First-principles data

KTiON (No. 29) was studied in r²SCAN, harmonic, at constant volume, where its C$_{v}$ (r2SCAN, harmonic, T = 298 K) equals 78.0 J/(mol K).
Within r²SCAN, harmonic, at constant volume, Ta$_{5}$W$_{5}$Mo$_{2}$ (No. 123) is found to have a C$_{v}$ (r2SCAN, harmonic, T = 298 K) of 283 J/(mol K).
CaP$_{2}$O$_{6}$N$_{2}$H$_{6}$ (No. 147) was studied in r²SCAN+rVV10, harmonic, at constant volume, where its C$_{v}$ (r2SCAN, harmonic, T = 298 K) equals 202 J/(mol K).
Within r²SCAN, harmonic, at constant volume, ScV$_{2}$Al$_{4}$ (No. 139) is found to have a C$_{v}$ (r2SCAN, harmonic, T = 298 K) of 152.6 J/(mol K).
CdGa2GeAs4 (I-42m) was studied in r²SCAN+rVV10, harmonic, at constant volume, where its C$_{v}$ (r2SCAN, harmonic, T = 298 K) equals 186.4 J/(mol K).
LaMn$_{4}$Si$_{2}$ (No. 65) was studied in r²SCAN, harmonic, at constant volume, where its C$_{v}$ (r2SCAN, harmonic, T = 298 K) equals 161.7 J/(mol K).
Ta$_{3}$GaN (No. 63) was studied in r²SCAN, harmonic, at constant volume, where its C$_{v}$ (r2SCAN, harmonic, T = 298 K) equals 109.5 J/(mol K).
rhombohedral Tl3PrS3 (R-3) was studied in r²SCAN+rVV10, harmonic, at constant volume, where its C$_{v}$ (r2SCAN, harmonic, T = 298 K) equals 168.0 J/(mol K).
Within r²SCAN, harmonic, at constant volume, Fe$_{2}$Co$_{7}$Al$_{2}$B$_{8}$ (No. 71) is found to have a C$_{v}$ (r2SCAN, harmonic, T = 298 K) of 348 J/(mol K).
Pb2TeSe (R-3m) was studied in r²SCAN+rVV10, harmonic, at constant volume, where its C$_{v}$ (r2SCAN, harmonic, T = 298 K) equals 98.4 J/(mol K).
zircon-type NbBO$_{4}$ was studied in r²SCAN, harmonic, at constant volume, where its C$_{v}$ (r2SCAN, harmonic, T = 298 K) equals 88.8 J/(mol K).
cubic Laves phase CaNi$_{2}$ was studied in r²SCAN, harmonic, at constant volume, where its C$_{v}$ (r2SCAN, harmonic, T = 298 K) equals 70.5 J/(mol K).
YAl$_{2}$Si$_{2}$ (No. 164) was studied in r²SCAN, harmonic, at constant volume, where its C$_{v}$ (r2SCAN, harmonic, T = 298 K) equals 109.5 J/(mol K).
Pb$_{8}$Tb$_{18}$I$_{18}$Cl (No. 164) (element: Cl) was studied in r²SCAN+rVV10, harmonic, at constant volume, where its C$_{v}$ (r2SCAN, harmonic, T = 298 K) equals 1102 J/(mol K).
Nb$_{2}$CH (No. 156) was studied in r²SCAN, harmonic, at constant volume, where its C$_{v}$ (r2SCAN, harmonic, T = 298 K) equals 61.6 J/(mol K).
Within r²SCAN, harmonic, at constant volume, ZrTi4N6 (C2/m) is found to have a C$_{v}$ (r2SCAN, harmonic, T = 298 K) of 204 J/(mol K).
LiMg$_{2}$Si$_{4}$N$_{7}$ (No. 4) was studied in r²SCAN, harmonic, at constant volume, where its C$_{v}$ (r2SCAN, harmonic, T = 298 K) equals 204 J/(mol K).
Within r²SCAN+rVV10, harmonic, at constant volume, In$_{2}$Te (No. 164) is found to have a C$_{v}$ (r2SCAN, harmonic, T = 298 K) of 73.8 J/(mol K).
stannite-type Cu$_{2}$ZnSiTe$_{4}$ was studied in r²SCAN+rVV10, harmonic, at constant volume, where its C$_{v}$ (r2SCAN, harmonic, T = 298 K) equals 188.8 J/(mol K).
Within r²SCAN, harmonic, at constant volume, scheelite-type CaMoO$_{4}$ (No. 88) is found to have a C$_{v}$ (r2SCAN, harmonic, T = 298 K) of 112.2 J/(mol K). In experiments on CaMoO4 (I41/a), the heat capacity is 115 J/(mol K) (298.15 K, low-temperature calorimetry).
Within r²SCAN, harmonic, at constant volume, Pd$_{4}$Cu$_{3}$Si (No. 139) is found to have a C$_{v}$ (r2SCAN, harmonic, T = 298 K) of 188.0 J/(mol K).
Within r²SCAN, harmonic, at constant volume, TaMn (No. 221) is found to have a C$_{v}$ (r2SCAN, harmonic, T = 298 K) of 45.6 J/(mol K).
V$_{6}$CoNi (No. 200) was studied in r²SCAN, harmonic, at constant volume, where its C$_{v}$ (r2SCAN, harmonic, T = 298 K) equals 180.0 J/(mol K).
PaCF (No. 166) was studied in r²SCAN, harmonic, at constant volume, where its C$_{v}$ (r2SCAN, harmonic, T = 298 K) equals 60.9 J/(mol K).